DFT results

At the r2SCAN meta-GGA level, GdNi₇O₁₂ in Im3̄, cubic (remark: the magnetic order is undecided) shows a largest atomic moment of 6.92 μB, a magnetisation of 0.00 T, a size of the spin polarisation at Fermi level of 91 % and a lead of parallel spins over the best other order of 0.0 meV per magnetic atom. According to r2SCAN meta-GGA, YSi₃ in I4/mmm, tetragonal has a rms displacement at 298 K (Y, c) of 0.074 Å, a rms displacement at 298 K (Y, perpendicular to c) of 0.086 Å, a rms displacement at 298 K (Si, c) of 0.084 Å and a rms displacement at 298 K (Si, perpendicular to c) of 0.088 Å. At the DFT-LDA level, CsNaLaRuO₆ in F4̄3m, cubic shows a density of states within about 0.2 eV of the Fermi level of 0.507 states/eV per atom. According to r2SCAN meta-GGA, CsBe4As3 in P4/mmm has a lowest optical phonon at the zone centre (negative if imaginary) of 63.38 cm⁻¹, a mean lattice thermal conductivity at 300 K of 5.333 W/(m K), a lattice thermal conductivity across the c axis at 300 K of 6.988 W/(m K), a lattice thermal conductivity along the c axis at 300 K of 2.023 W/(m K) and a mean lattice thermal conductivity at 300 K with a single isotope of each element of 5.333 W/(m K). According to r2SCAN meta-GGA, CaBi₂GaO₆ in R3, rhombohedral has an electron density of states mass of 0.93 m_e, an effective density of conduction states at 300 K of 2.3e+19 per cm³, a distance to the next conduction band of its spin of 3.60 eV, a distance to the conduction bottom of the other spin of 3.20 eV, a hole mass of 8.1 m_e and a hole density of states mass of 11 m_e. According to r2SCAN+rVV10, K₂GdCl₅ in Pnma, orthorhombic has a magnetisation of 0.39 T. According to r2SCAN meta-GGA, CaCuRhO₄ in Imma, orthorhombic has a spin polarisation at Fermi level of 100 %. According to HSE06 hybrid DFT, Mg₅ZnTe₆ in P3̄1m, trigonal (-1% uniaxial strain along [0001]) (remark: without LO-TO splitting) has a highest zone-center phonon of 299 cm-1. At the r2SCAN meta-GGA level, SrMg₂Ag₂ in I4/mmm, tetragonal shows a field gradient Vzz (Sr) of 2.16 ×10²¹ V/m², a field gradient's asymmetry (Sr) of 0.00, a quadrupole coupling size (Sr) of 15.9 MHz, a highest NQR line (Sr) of 2.66 MHz, a field gradient Vzz (Mg) of -0.07 ×10²¹ V/m² and a field gradient's asymmetry (Mg) of 0.00. According to HSE06 + SOC, mobile electrons in rhombohedral AgTaO₃ in R3c, rhombohedral has a highest power factor over relaxation time (300 K) of 31 ×10¹⁰ W/(m K² s), a highest power factor over relaxation time (600 K) of 71 ×10¹⁰ W/(m K² s) and a highest power factor over relaxation time (900 K) of 110 ×10¹⁰ W/(m K² s). According to r2SCAN meta-GGA, Rb2KCrH6 in Fm-3m has an energy above hull of 0.0 meV/atom, a cohesive energy of 2.28 eV/atom and a density of 2.74 g/cm³. At the r2SCAN meta-GGA level, spinel HgAl₂S₄ shows a strongest infrared line of 329 cm-1, a strongest infrared line's intensity of 2508 km/mol, a total infrared intensity of 4206 km/mol and a highest polar longitudinal frequency of 453 cm-1. At the r2SCAN+rVV10 level, Tl₂HI₂ in C2/m, monoclinic shows a volume of 33.8 Å³/atom. According to r2SCAN meta-GGA, K₃Cu₂Cl₆ in Immm, orthorhombic has a Neel temperature of 50 K and a mean field temperature of 82 K. At the HSE06 hybrid DFT level, Sr₂CuRhO₆ in I4/m, tetragonal shows a theoretical gap of one spin of 3.27 eV. At the r2SCAN meta-GGA level, Y₂Mn₃Al₉ in Cmcm, orthorhombic shows a nearest neighbours (Mn–Al) of 2.58 Å and a nearest neighbours (Y–Al) of 3.04 Å. According to GGA-PBE, CsSnI₃ in Pnma, orthorhombic (remark: it relaxed far from the starting structure) has a lattice constant b of 12.516 Å and a lattice constant c of 8.682 Å. Experimentally, CsSnI3 (Pnma) has a = 10.35, b = 4.763, c = 17.684 Å (300 K, X-ray diffraction, on the paper's own axes). According to r2SCAN meta-GGA, half-Heusler HfNiSn in F4̄3m, cubic has a vibrational free energy (50 K) of 30 meV/atom, a vibrational free energy (100 K) of 27 meV/atom, a vibrational free energy (200 K) of 8 meV/atom, a vibrational free energy (298 K) of -21 meV/atom, a vibrational free energy (600 K) of -154 meV/atom and a vibrational free energy (1000 K) of -390 meV/atom. At the r2SCAN with HSE06 band edges level, Sr on Nd's site in Sr2NdTaO6 in P21/c (in the growth that favours it most) shows a formation energy with Fermi level at valence band top (charge -1) of 2.25 eV. At the r2SCAN+rVV10 level, amorphous As5S85Se10 (remark: a learned potential made the glass; this method failed its lab check; its conductivities tend to be low) shows a Allen-Feldman thermal conductivity (600 K) of 0.144 W/(m K). According to EAM (force field), Pt2Fe7 in P-31m has a lowest optical phonon at the zone centre (negative if imaginary) of 67.94 cm⁻¹. At the r2SCAN meta-GGA level, Co2CrAl in Fm-3m shows a colour CIELAB (L*) of 78, a colour CIELAB (a*) of -3, a colour CIELAB (b*) of -8 and a colour CIELAB (C*) of 8. At the r2SCAN meta-GGA level, Gd₂Mo₂C₃ in C2/m, monoclinic shows a mean interband ε2 from 800 to 2500 nm of 34. At the r2SCAN+D3(BJ) level, Li₂NaInCl₆ in R3, rhombohedral (-0.8% biaxial strain in the (10-10) plane) shows an energy relative to the unstrained cell of 0.454 meV/atom and a mean in-plane stress, positive in tension of -0.430 GPa.